Simulation summary

Sc6O [P-31m] (-3% uniaxial strain along [0001]) was studied in SevenNet-l3i5 (machine-learned potential), where its lowest zone-center optical phonon frequency (negative if imaginary) equals 134.3 cm^-1.

Within r2SCAN, FeNi3Al4 [P4/mmm] (+1.2% biaxial strain in the (100) plane) is found to have a lowest zone-center optical phonon frequency (negative if imaginary) of 124.1 cm^-1.

ordered AlP0.4As0.6 [I-4m2] was studied in GFN1-xTB (tight binding), where its lowest zone-center optical phonon frequency (negative if imaginary) equals 53.72 cm^-1.

CaYIr4 [F-43m] (+2% biaxial strain in the (001) plane) was studied in HISS (remark: doubtful: the cell isn't fully relaxed), where its lowest zone-center optical phonon frequency (negative if imaginary) equals -53.75 cm^-1.

TaWCN [Pmn21] was studied in MACE-MPA-0 (machine-learned potential) (remark: doubtful: it relaxed to a cell whose proportions differ from the given one's by over 8%), where its lowest zone-center optical phonon frequency (negative if imaginary) equals 55.48 cm^-1.

Within PBEsol, C15 TaV2 [Fd-3m] (-3% uniaxial strain along [110]) is found to have a lowest zone-center optical phonon frequency (negative if imaginary) of 155.7 cm^-1.

Within PBEsol, tetragonal Cu3AsS4 is found to have a lowest zone-center optical phonon frequency (negative if imaginary) of 77.29 cm^-1.

Sc2H2IBr3 [P3m1] was studied in LDA, where its lowest zone-center optical phonon frequency (negative if imaginary) equals 23.25 cm^-1.

W8Al3C [P422] was studied in PBEsol, where its lowest zone-center optical phonon frequency (negative if imaginary) equals 76.08 cm^-1.

Within HSE06, Ti2GeO [R3m] is found to have a lowest zone-center optical phonon frequency (negative if imaginary) of 99.38 cm^-1.

Within r²SCAN+D3(BJ), In3Te4 [R-3m] (+0.5% biaxial strain in the (0001) plane) is found to have a lowest zone-center optical phonon frequency (negative if imaginary) of 17.53 cm^-1.

Within PBEsol, ordered In0.5Al0.5Sb0.25As0.75 [Cm] is found to have a lowest zone-center optical phonon frequency (negative if imaginary) of 42.34 cm^-1.

Within optB88-vdW, AuIn2 [Fm-3m] is found to have a lowest zone-center optical phonon frequency (negative if imaginary) of 107.8 cm^-1.

Within MACE-MPA-0 (machine-learned potential), Nb4N5 [I4/m] is found to have a lowest zone-center optical phonon frequency (negative if imaginary) of 85.39 cm^-1.

ZnGaAlSeTe3 [P1] was studied in HSE12, where its lowest zone-center optical phonon frequency (negative if imaginary) equals 65.27 cm^-1.

Within rVV10, NbTe2 [R3m] is found to have a lowest zone-center optical phonon frequency (negative if imaginary) of 92.49 cm^-1.

Zr2PdBi3 [P-4m2] (on the lattice of Zr2PdSb3) was studied in PET-MAD-S 1.6 (machine-learned potential), where its lowest zone-center optical phonon frequency (negative if imaginary) equals 49.12 cm^-1.

Within HSE06, Au2Cu2SnIn [I4mm] is found to have a lowest zone-center optical phonon frequency (negative if imaginary) of 54.68 cm^-1.

Within r2SCAN, BeAg2TiSe4 [I-4] (at 2 GPa) is found to have a lowest zone-center optical phonon frequency (negative if imaginary) of 25.93 cm^-1, an ε∞ (isotropic average) of 8.754 and a n∞ (orientational average) of 2.959.

Within Stillinger-Weber (force field), Hg4Cd3Se2Te5 [R3m] is found to have a lowest zone-center optical phonon frequency (negative if imaginary) of 18.83 cm^-1.

rutile GeO2 [P42/mnm] (+4.5% shear strain between [001] and [110]) was studied in PBEsol, where its lowest zone-center optical phonon frequency (negative if imaginary) equals 147.3 cm^-1, its ε∞ (isotropic average) equals 4.475 and its n∞ (orientational average) equals 2.115. As measured, unstrained GeO2 (P42/mnm) has an electronic permittivity of 4.1 (in the basal plane). As measured, unstrained GeO2 (tetragonal, rutile, P42/mnm) has a refractive index of 2.05.

Li6OTe2 [Fm-3m] was studied in SevenNet-l3i5 (machine-learned potential), where its lowest zone-center optical phonon frequency (negative if imaginary) equals 73.72 cm^-1.

Within r2SCAN, CoAuBi3 [P21/m] (+1% biaxial strain in the (001) plane) is found to have a lowest zone-center optical phonon frequency (negative if imaginary) of 27.29 cm^-1.

MgTlAs [P4/nmm] was studied in PET-OMAD-S (machine-learned potential), where its lowest zone-center optical phonon frequency (negative if imaginary) equals 43.30 cm^-1.